Computed values

formula; symmetry; case; method; remark; result; measured
Ge2Si; I41/amd, tetragonal; under biaxial strain of +3% in the (001) plane; PBEsol; -; "strain energy 16.20 meV atom⁻¹; mean in-plane stress σ∥ (positive = tensile) 3.790 GPa"; -
Mo3Sb7; Im-3m; -; PBEsol, at 300 K with vibrations; -; vibrationally corrected PBEsol equilibrium volume at 300 K 21.88 Å³/atom; -
CuMo2Pt; P4mm, tetragonal; -; SCAN; doubtful: it includes the strain energy of another functional's geometry; E_f 0.0 eV atom⁻¹; -
MgPbSn; R3m; -; r²SCAN; -; cell volume per atom 29 Å³/atom; -
ZnSe containing 10^15.87 Li atoms/cm³, grown at 1000 °C and anion richness 0.45 (0 = anion-poor, 1 = anion-rich); -; -; VASP (PBEsol with hybrid band edges); -; "log10 of the hole concentration in cm⁻³ 15.71; log10 dopant solubility [cm^-3] 20.82; supersaturation in energy terms -1.18 eV"; -
cesium hexafluoroantimonate (CsSbF6); R-3, rhombohedral; -; PBE; -; cell volume per atom 21 Å³/atom; volume = 18.62 Å³/atom (diffraction)
ordered Ta0.5Nb0.5Be2; F-43m, cubic; -; r²SCAN; -; computed band-gap energy 0.0 eV; -
skippenite (Bi2Se2Te); R-3m, rhombohedral; 2D sheet, 1-layer; PBE+D3(BJ); -; energy of cleavage 0.4 J/m2; -
strontium metaborate (SrB2O4); C2/c, monoclinic; -; PBE; -; "ρ 3.22 g cm⁻³; E_hull (compound itself excluded from the hull) -24 meV atom⁻¹; E_coh per atom 6.51 eV atom⁻¹"; -
barium metatantalate (BaTa2O6); Pbam, orthorhombic; -; PBE; -; net magnetic moment μ 0.0 μB/atom; -
Br4Cl4ThTi; I-4, tetragonal; -; HSE06; -; computed band-gap energy 3.2 eV; -
TaNb2N5; Cmc21; -; r²SCAN; -; E_f -1.1 eV atom⁻¹; -
SeTeW; Pnnm, orthorhombic; 2D sheet, 1-layer; HSE06@PBE; -; surface ionisation energy 4.9 eV; -
diamond cubic silicon; Fd-3m, cubic; -; PET-OMAD-S (machine-learned potential); -; "polycrystalline P-wave velocity 8.176 km/s; transverse sound velocity vt of the polycrystalline aggregate 4.671 km/s; Debye temperature (elastic) 568.8 K"; longitudinal speed of sound = 9050 m/s, or 9.05 km/s (average value), transverse speed of sound = 5.35 km/s (298 K, isotropic average from elastic moduli), Debye temperature = 647 K
AuNaTe; Pmma, orthorhombic; -; r2SCAN+rVV10; -; "ρ 6.85 g cm⁻³; E_hull (compound itself excluded from the hull) 58 meV atom⁻¹; E_coh per atom 3.01 eV atom⁻¹"; -
cesium hexafluorohafnate (Cs2HfF6); C2/c, monoclinic; -; r²SCAN; -; net magnetic moment μ 0.0 μB/atom; -
AsBa2Cl; R-3m, rhombohedral; keeping the Ba2PCl lattice; HSE06@PBE; -; computed band-gap energy 1.6 eV; -
omega-phase titanium; -; under biaxial strain of -0.5% in the (0001) plane; PBEsol; -; "lowest ω_opt(Γ) (< 0 if imaginary) 136.2 cm-1; basal-plane ρe-ph at 300 K 47.10 μΩ·cm; phonon-limited electrical resistivity ρc at 300 K 47.82 μΩ·cm; λe-ph 0.483; electron mean free path at 300 K 3.224 nm"; "unstrained Ti (P63/mmc): resistivity = 45.35 μΩ cm (single crystal, in the basal plane, 273 K), electron–phonon coupling constant = 0.38 (empirical, from tunnelling, Tc and specific heat); unstrained Ti (hexagonal, P63/mmc): resistivity = 48 μΩ cm (single crystal, along c, 298 K)"
La3NaO12V4; P1, triclinic; -; r2SCAN+U; -; "ρ 5.97 g cm⁻³; E_hull (compound itself excluded from the hull) 3 meV atom⁻¹"; -
wurtzite CdSe; P63mc; at 3 GPa; GLLB-SC; -; electron effective mass 0.11 mₑ; CdSe (P63mc) at ambient pressure: electron mass = 0.13 m_e (mean value)
BiSbO2I2; P4mm; -; r2SCAN+rVV10; -; E_f -1.0 eV atom⁻¹; -
InLi2Mg2; R-3m, rhombohedral; -; r²SCAN; -; "fraction of incident solar radiation absorbed by a flat surface 35 %; localized surface plasmon resonance quality factor −ε1/ε2 at 300 nm 2.44; reflectivity at 300 nm 78 %; daylight transmittance at a film thickness of 10 nm 11 %; reflectance difference between polarizations at 300 nm 9 points; middle principal plasma frequency normalised by the highest 1"; -
CdGeO8P2; C2/m, monoclinic; -; r²SCAN; -; computed band-gap energy 3.7 eV; -
NbMo5Pt2; P-4m2; -; PBEsol; -; lowest ω_opt(Γ) (< 0 if imaginary) 75.05 cm-1; -